Computed values

We ran r²SCAN+D3(BJ) on a Se substitutional on S (SeS) (site 2 of 4) in wurtz-kesterite Ag2ZnSiS4 (1 in every 16 substituted) and found that its substitution energy is 0.46 eV. We ran r2SCAN meta-GGA on tetragonal SrGa2Al6 (space group P4/mmm) and found that its average Bader volume per Sr atom is 18.6 Å^3, its average Bader volume per Ga atom is 27.4 Å^3 and its average Bader volume per Al atom is 15.9 Å^3. We ran r²SCAN with HSE06 band edges on S on O's site in γ-TeO2 (space group P212121) (site 4a at 0.17 0.25 0.22) (remark: further charges may be stable) and found that its ε(3+/2+) − Ev is 1.06 eV, its Ec − ε(3+/2+) is 3.19 eV, its ε(2+/0) − Ev is 1.38 eV and its Ec − ε(2+/0) is 2.87 eV. When AgAlSiTe4 (space group I-4) is calculated with r2SCAN meta-GGA, the calculated electronic band gap is 1.51 eV. We ran r²SCAN with HSE06 band edges on the H interstitial (H_{i}) in rhombohedral ZnAl10O16 (space group R3m) (remark: further charges may be stable) and found that its ε(+/-) − Ev is 4.97 eV and its Ec − ε(+/-) is 1.43 eV. We ran HSE06 hybrid DFT on a random alloy of ZnGexSi1−xAs2 (x = 0.75) (space group I-42d) and found that its energy gap to the conduction band edge at the zone-boundary point k = (0.5, 0.5, 0) is 1.45 eV. When BeZnGe2As4 (space group I-4) is calculated with r2SCAN meta-GGA, the modulus of rigidity is 50.6 GPa, the tensile modulus is 123 GPa, the lateral contraction ratio ν is 0.22, the calculated density is 5.10 g/cm^3, the K is 73.3 GPa and the A^U is 0.38. We ran DFT (PBEsol) on monoclinic SbTeSe4 (space group P2/m) and found that its ΔHf is -0.09 eV per atom. When hexagonal BaYZn4 (space group P6/mmm) is calculated with r2SCAN meta-GGA, the volume per atom is 23.9 A^3/atom. When orthorhombic sodium tetrachlorocobaltate (Na2CoCl4) (space group Pnma) (300 K) is calculated with r²SCAN+U, the lattice thermal conductivity along the a axis within a single 100 nm grain is 0.64 W m⁻¹ K⁻¹, the lattice thermal conductivity along the b axis within a single 100 nm grain is 0.88 W m⁻¹ K⁻¹ and the phonon thermal conductivity in the c direction inside one 100 nm grain is 1.1 W m⁻¹ K⁻¹. We ran r2SCAN meta-GGA on orthorhombic NbRh2Zn (space group Pmmn) and found that its Nb 4d partial density of states at the Fermi level per eV per Nb atom is 0.83, its Rh 4d partial density of states at the Fermi level per eV per Rh atom is 0.50 and its Zn 3d partial density of states at the Fermi level per eV per Zn atom is 0.016. We ran r2SCAN meta-GGA on tetragonal CeIr2B2C (space group I4/mmm) and found that its unscreened Drude ħω_p is 2.23 eV, its energy of the lowest plasmon mode is 17.86 eV, its solar energy absorption of an opaque layer is 44 %, its luminous transmittance of a 10 nm thick film is 23 % and its avg. Im ε_inter for λ from 800 to 2500 nm is 40. We ran r2SCAN meta-GGA on Y2FeSi2 (space group C2/m) and found that its average Y Bader charge is 1.56 e, its average Fe Bader charge is -0.38 e and its average Si Bader charge is -1.37 e. We ran r²SCAN+U on triclinic SrZnNi(PO4)2 (space group P-1) and found that its Zn 3d electron count per atom (filled states) is 9.9, its DOS-weighted average of E − E_VBM over occupied Zn 3d states is -4.30 eV, its Ni 3d electron count per atom (filled states) is 8.2, its DOS-weighted average of E − E_VBM over occupied Ni 3d states is -2.37 eV, its P 3p electron count per atom (filled states) is 1.0 and its DOS-weighted average of E − E_VBM over occupied P 3p states is -5.18 eV. When tetragonal Hf4CoAg (space group P4/mmm) is calculated with r²SCAN+rVV10, the density of states N(E) averaged over approximately EF ± 0.2 eV is 0.577 states/eV per atom, the degree of spin polarisation around EF is -2.30 % and the highest spin magnetic moment among all atomic sites is 1.377 μ_B. When rhombohedral CuNbO3 (space group R3c) is calculated with r²SCAN+U, the volume per atom is 11.2 A^3/atom. As measured, CuNbO3 (C2/m) has a volume of 13.54 Å³/atom (diffraction).